{"compound": "AgCrPd2", "space_group": "P4/mmm", "method": "r²SCAN", "cell volume per atom [A^3/atom]": 15.4}
{"compound": "MgMoN2", "space_group": "P63/mmc", "system": "-1.5% biaxial strain in the (10-10) plane", "method": "optB88-vdW", "E(ε) − E(0) [meV atom⁻¹]": 8.382, "average in-plane stress (σxx + σyy)/2 (tensile > 0) [GPa]": -9.021}
{"compound": "CsPuTe3Zn", "space_group": "Cmcm", "method": "r2SCAN+rVV10 shifted to the HSE06 gap", "refractive index extrapolated to infinite wavelength": 2.46, "ε∞": 6.06, "index of refraction at 589 nm": 2.87, "birefringence in the long-wavelength limit": 0.197, "birefringence at 589 nm": 0.637, "direct absorption edge (α = 1 μm⁻¹) [eV]": 2.06}
{"compound": "OSc6Sn2", "space_group": "P-3m1", "method": "r²SCAN", "closest Sc–O contact distance [Å]": 2.24, "closest Sc–Sn contact distance [Å]": 3.15}
{"compound": "Heusler AlCo2Nb", "method": "r²SCAN", "abs. cross section per particle volume (small sphere in water, 400–700 nm) [μm²/μm³]": 4.8, "abs. cross section per particle volume (small sphere in water, 700–1350 nm) [μm²/μm³]": 3.0}
{"compound": "iron platinum (FePt)", "space_group": "R-3m", "method": "PBEsol", "DOS within ~0.2 eV of EF [states/eV per atom]": 0.764, "average Fermi velocity [10⁵ m/s]": 4.432, "spin polarisation near the Fermi level [%]": -49.30, "maximum site-projected spin moment [μ_B]": 2.828, "mL (most magnetic element) [μ_B]": 0.093, "observed": "FePt (P4/mmm): ordered moment = 2.8 μB (for Fe)"}
{"compound": "O6RuSr2Ta", "space_group": "C2/m", "method": "HSE06", "calculated smallest direct gap [eV]": 1.80}
{"compound": "O2ScSn", "space_group": "R-3m", "method": "r²SCAN", "hyperbolic bandwidth [eV]": 2.50, "mean imaginary dielectric constant ε₂ due to interband transitions at wavelengths of 800 to 2500 nm": 5.3}
{"compound": "Zr5Si3(10-10) on top of YP(100)", "method": "r2SCAN+rVV10", "ideal work of separation (W_sep) [J/m2]": 2.34, "shortest interfacial contact distance [Å]": 2.66, "Φ(film) − Φ(substrate) [eV]": -0.19}
{"compound": "C19H16N2OS", "space_group": "P1", "method": "r2SCAN+rVV10 shifted to the HSE06 gap", "refractive index extrapolated to infinite wavelength": 1.87, "ε∞": 3.48, "index of refraction at 589 nm": 1.94, "birefringence in the long-wavelength limit": 0.328, "birefringence at 589 nm": 0.409, "constringence": 13}
{"compound": "AlNi2Pt2", "space_group": "C2/m", "method": "HSE06", "calculated bandgap energy [eV]": 0.00}
{"compound": "Mg6S5Se", "space_group": "C2/m", "system": "fluorine on the selenium site (F_{Se}), at the allowed chemical potentials that minimize its formation energy", "method": "r2SCAN with HSE06 band edges", "formation energy (EF = Eg/2) [eV]": 0.31}